Computed values

SnNb2F11 (space group Ibam); DFT-r2SCAN; ΔE_hull: 43 meV/atom; cohesive energy (E_coh): 4.93 eV/atom; DOS at the Fermi level: 0.10 per eV per atom; γ_bare: 3.5 mJ/(mol K²); density ρ: 3.99 g/cc; ΔE_f with SOC: -3.081 eV/atom
tungsten molybdenum manganese boride W2MoMn3B4 (space group No. 38); DFT-r2SCAN; ΔE_hull: 18 meV/atom; cohesive energy (E_coh): 6.02 eV/atom; DOS at the Fermi level: 0.30 per eV per atom; γ_bare: 7.2 mJ/(mol K²); density ρ: 10.87 g/cc; ΔE_f with SOC: -0.407 eV/atom
magnesium manganese germanide MgMnGe (space group No. 129); DFT-r2SCAN; Cv (T = 50 K): 16.2 J/(mol K); Cv (T = 100 K): 44.4 J/(mol K); Cv (T = 200 K): 64.5 J/(mol K); Cv (T = 298 K): 69.9 J/(mol K); Cv (T = 600 K): 73.5 J/(mol K); Cv (T = 1000 K): 74.4 J/(mol K)
Co (space group No. 213); DFT-r2SCAN; vibrational entropy at 50 K: 2.3 J/(mol K); vibrational entropy at 100 K: 8.9 J/(mol K); vibrational entropy at 200 K: 21.3 J/(mol K); vibrational entropy at 298 K: 30.2 J/(mol K); vibrational entropy at 600 K: 46.9 J/(mol K); vibrational entropy at 1000 K: 59.5 J/(mol K); vs experiment: Co (P63/mmc): standard entropy = 30 J/(mol K) (298.15 K, evaluated compilation)
Ba2ScHfO6 (space group Fm-3m); DFT-r2SCAN; wavenumber of the lowest-lying optical phonon at the Brillouin zone centre (negative if imaginary): 95.93 1/cm; average linear thermal expansion coefficient at 300 K: 7.265 ppm/°C; Grüneisen coefficient at a temperature of 300 K: 1.306; heat capacity at 300 K under constant pressure: 217.1 J/(mol K); S(298.15 K): 261.2 J/(mol K)
Fr3Sb (space group P63/mmc); r²SCAN+rVV10; ΔE_hull: 12 meV/atom; DOS at the Fermi level: 0.07 per eV per atom; γ_bare: 0.68 mJ/(mol K²); density ρ: 5.75 g/cc; ΔE_f with SOC: -0.491 eV/atom
tetragonal PdO (space group P42/mmc), +2% uniaxial strain along [001]; PBEsol+DMFT; electronic specific-heat coefficient γ: 1.502 mJ/(mol K²)
HfPd2Co intermetallic (space group No. 123); PBEsol+DMFT; electronic specific-heat coefficient γ: 21.540 mJ/(mol K²)
Bi3O3S (space group No. 148); DFT-r2SCAN; ΔE_hull: 124 meV/atom; cohesive energy (E_coh): 3.54 eV/atom; DOS at the Fermi level: 0.25 per eV per atom; γ_bare: 4.06 mJ/(mol K²); density ρ: 8.31 g/cc; ΔE_f with SOC: -0.777 eV/atom
silver gold sulfide Ag3AuS2 (space group No. 214); DFT-r2SCAN; vibrational entropy at 50 K: 63.6 J/(mol K); vibrational entropy at 100 K: 130.8 J/(mol K); vibrational entropy at 200 K: 218.4 J/(mol K); vibrational entropy at 298 K: 274.8 J/(mol K); vibrational entropy at 600 K: 376.8 J/(mol K); vibrational entropy at 1000 K: 453.0 J/(mol K)
cesium sodium manganese bromide Cs2NaMnBr6 (space group No. 164); r²SCAN+U+rVV10; ΔE_hull: 29 meV/atom; DOS at the Fermi level: 0.23 per eV per atom; γ_bare: 5.4 mJ/(mol K²); density ρ: 4.23 g/cc
titanium iron arsenide TiFeAs (space group No. 189); PBEsol+DMFT; electronic specific-heat coefficient γ: 12.921 mJ/(mol K²)